Computed values

As measured, unstrained Pb0.5Sn0.5Te (alloy, cubic rocksalt, Fm-3m) has a highest zone-centre phonon of 41.13 cm⁻¹ (300 K, inelastic neutron scattering). Calculations on PbSnTe₂ (R3m) (-1.2% strain applied along the [1-100] axis) with DFT (LDA) (remark: without LO-TO splitting) yield a maximum zone-center phonon frequency (no LO-TO splitting) of 141 cm^-1.
With DFT (r2SCAN), we obtain for Sr₂BiRuO₆ (C2/m) (remark: has imaginary modes; without LO-TO splitting) a maximum zone-center phonon frequency (no LO-TO splitting) of 674 cm^-1.
Calculations on InBi₂Se₄ (Pbam) with MACE-MPA-0 (machine-learned potential) (remark: doubtful: it relaxed to a cell whose proportions differ from the given one's by over 8%; without LO-TO splitting) yield a maximum zone-center phonon frequency (no LO-TO splitting) of 163 cm^-1.
With MEAM (force field), we obtain for L12 VPt₃ (+2% [111] uniaxial strain, lateral dimensions fixed) (remark: without LO-TO splitting) a maximum zone-center phonon frequency (no LO-TO splitting) of 244 cm^-1.
With DFT (r2SCAN), we obtain for LaHS₂ (P2₁/m) (-2% strain applied along the [100] axis) (remark: without LO-TO splitting) a maximum zone-center phonon frequency (no LO-TO splitting) of 2677 cm^-1.
With DFT (r2SCAN), we obtain for MgScAlS₄ (Imma) (remark: without LO-TO splitting) a maximum zone-center phonon frequency (no LO-TO splitting) of 420 cm^-1.
With PET-OMat-S+D3(BJ) (machine-learned potential), we obtain for C₆H₈N₂O₂ (P2₁/c) (at 3 gigapascals) (remark: without LO-TO splitting) a maximum zone-center phonon frequency (no LO-TO splitting) of 3134 cm^-1.
With hybrid DFT (HSE06), we obtain for Ni2AlSi2 (P-3m1) (remark: without LO-TO splitting) a maximum zone-center phonon frequency (no LO-TO splitting) of 414 cm^-1.
Calculations on Au₃VSe₄ (P-43m) ((110) in-plane biaxial strain of +1.5%, no out-of-plane cell relaxation) with DFT (r2SCAN) (remark: without LO-TO splitting) yield a maximum zone-center phonon frequency (no LO-TO splitting) of 285 cm^-1.
With hybrid DFT (HSE06), we obtain for Y₃AsTe₂ (P-3m1) ((0001) in-plane biaxial strain of +1.5%, no out-of-plane cell relaxation) (remark: without LO-TO splitting) a maximum zone-center phonon frequency (no LO-TO splitting) of 202 cm^-1.
Calculations on Ta3NbAsN3 (Cm) with PET-OMAD-S (machine-learned potential) (remark: without LO-TO splitting) yield a maximum zone-center phonon frequency (no LO-TO splitting) of 533 cm^-1.
With DFT (r2SCAN), we obtain for Ca₃AuN (Pm-3m) (remark: has imaginary modes; without LO-TO splitting) a maximum zone-center phonon frequency (no LO-TO splitting) of 331 cm^-1.
Calculations on In₂Hf₂O₇ (C2/m) with DFT (PBEsol) (remark: without LO-TO splitting) yield a maximum zone-center phonon frequency (no LO-TO splitting) of 910 cm^-1.
Calculations on Pd7Fe (Fm-3m) with hybrid DFT (HSE06) (remark: without LO-TO splitting) yield a maximum zone-center phonon frequency (no LO-TO splitting) of 239 cm^-1.
Calculations on PdAuZn (I4mm) with PET-OMAD-S (machine-learned potential) (remark: without LO-TO splitting) yield a maximum zone-center phonon frequency (no LO-TO splitting) of 201 cm^-1.
With DFT (r2SCAN), we obtain for Si₂CGe (R3m) (remark: without LO-TO splitting) a maximum zone-center phonon frequency (no LO-TO splitting) of 766 cm^-1.
With PET-OMAD-S (machine-learned potential), we obtain for Pb2SnSiAs4 (I-4) (remark: without LO-TO splitting) a maximum zone-center phonon frequency (no LO-TO splitting) of 377 cm^-1.